According to lab measurements, NiP4H16N2O16 (P-1, 39 atoms per cell, 301 K, diffraction) has a unit-cell volume of 375 Å³.